DFT results

| Compound | Space group | Case | Functional | Result | measured |
|---|---|---|---|---|---|
| SrAgCrF₆ | #14 | - | r2SCAN+U shifted to the HSE06 gap | long-wavelength index of refraction 1.56; high-frequency dielectric constant ε∞ 2.44; real part of the complex refractive index at 589 nm 1.58; long-wavelength Δn 0.011; birefringence (λ = 589 nm) 0.011; Abbe number (νd) 64 | - |
| KSrAsO₄·8H₂O | #109 | - | DFT-r2SCAN | H–O nearest-neighbor distance 0.98 Å; As–O nearest-neighbor distance 1.70 Å; Sr–O nearest-neighbor distance 2.62 Å; K–O nearest-neighbor distance 2.77 Å | - |
| CeSn₃ | #221 | - | DFT (LDA) | rigidity modulus μ of the isotropic aggregate 39.4 GPa; effective isotropic Young modulus Y 101 GPa; ν_iso 0.279; C11 114 GPa; C12 57.1 GPa; C13 57.1 GPa | Young's modulus = 69 GPa (nanoindentation), C11 = 81 GPa |
| ZnHfRuO₆ | #150 | - | r2SCAN+rVV10 | formation energy from the elements -2.00 eV/atom | - |
| LiBaMnO₃ | #63 | calculated at 300 K | r2SCAN+U | κph ∥ a 2.8 W/m-K; lattice thermal conductivity κl in the b direction 2.5 W/m-K; c-axis lattice thermal conductivity 4.7 W/m-K | - |
| Sr₂SmSbO₆(010) surface | #14 | O termination above O and SrO | DFT-r2SCAN | perpendicular relaxation of the outermost oxygen atoms away from the slab's central plane -0.39 Å | - |
| In4PAsSb2 | R3m | - | DFT-r2SCAN | a-axis length 4.443 Å; c 43.62 Å; crystallographic density Dx 5.403 g/cm3; mean nearest-neighbour (NN) spacing 2.677 Å; minimum first-shell distance around In 2.570 Å; distance from In to its farthest first-shell neighbor 2.837 Å | - |
| Ba(N3)2 | P21/m | - | DFT-r2SCAN | Fröhlich polaron constant α of conduction electrons 5.28; polaron binding energy for electrons 176 meV; Frohlich coupling strength for holes 9.65; average longitudinal optical (LO) phonon energy 31 meV | - |